Computed values

Crystal	Space group	Theory	Result	observed
CuCd₂GaS₄	Cm	r²SCAN	rigidity modulus 22.6 GPa; Young's modulus of elasticity 60.6 GPa; Poisson's ratio (μ) 0.34; ρ 4.62 g cm⁻³; bulk modulus (K) 63.6 GPa; universal elastic anisotropy (AU) 0.40	-
Ti₃TeS₅	P3m1	r²SCAN	rigidity modulus 20 GPa; Young's modulus of elasticity 49 GPa	-
Y₁₆CuRu₁₅O₄₈	P1̄	r²SCAN	rigidity modulus 68 GPa; Young's modulus of elasticity 184 GPa	-
Pb4Fe3InO4(BO3)4	P-1	r2SCAN+U+rVV10	rigidity modulus 36 GPa; Young's modulus of elasticity 94 GPa	-
MgAl₂O₄	P3m1	r²SCAN	rigidity modulus 111 GPa; Young's modulus of elasticity 281 GPa; Poisson's ratio (μ) 0.26; ρ 3.59 g cm⁻³; bulk modulus (K) 199 GPa; universal elastic anisotropy (AU) 0.85	MgAl2O4 (Fd-3m): shear modulus = 106 GPa (294 K, impulse excitation of vibration); MgAl2O4 (cubic, Fd-3m): bulk modulus = 195 GPa (polycrystal, 293 K); MgAl2O4 (spinel): density = 3.6 g/cm³ (polycrystal, true density of electrofused product, pores excluded); MgAl2O4 (spinel, Fd-3m): Young's modulus = 275 GPa (ceramic, 298 K, grain size 50-200 um), Poisson's ratio = 0.26 (polycrystal)
Pd₂AgBi	Fm3̄m	r²SCAN	rigidity modulus 24.2 GPa; Young's modulus of elasticity 67.9 GPa; Poisson's ratio (μ) 0.41; ρ 12.1 g cm⁻³; bulk modulus (K) 120 GPa; universal elastic anisotropy (AU) 4.2	-
Ga₂Al₃O₈	C2/m	r²SCAN	rigidity modulus 86.6 GPa; Young's modulus of elasticity 226 GPa; Poisson's ratio (μ) 0.30; ρ 4.57 g cm⁻³; bulk modulus (K) 191 GPa; universal elastic anisotropy (AU) 1.4	-
half-Heusler MgCuBi	-	GGA-PBEsol	rigidity modulus 32 GPa; Young's modulus of elasticity 82 GPa	-
V4CrB4	I4/mmm	r²SCAN	rigidity modulus 234 GPa; Young's modulus of elasticity 543 GPa	-
IrO2F	Cc	r²SCAN	rigidity modulus 62.3 GPa; Young's modulus of elasticity 148 GPa; Poisson's ratio (μ) 0.19; ρ 8.79 g cm⁻³; bulk modulus (K) 74.4 GPa; universal elastic anisotropy (AU) 5.0	-
KErO₂	R3̄m	r²SCAN	rigidity modulus 58.7 GPa; Young's modulus of elasticity 146 GPa; Poisson's ratio (μ) 0.24; ρ 6.36 g cm⁻³; bulk modulus (K) 92.9 GPa; universal elastic anisotropy (AU) 0.70	density = 6.25 g/cm³ (α-NaFeO2 type, X-ray density)
In₂AlP₃	I4̄m2	r²SCAN	rigidity modulus 39 GPa; Young's modulus of elasticity 100 GPa	-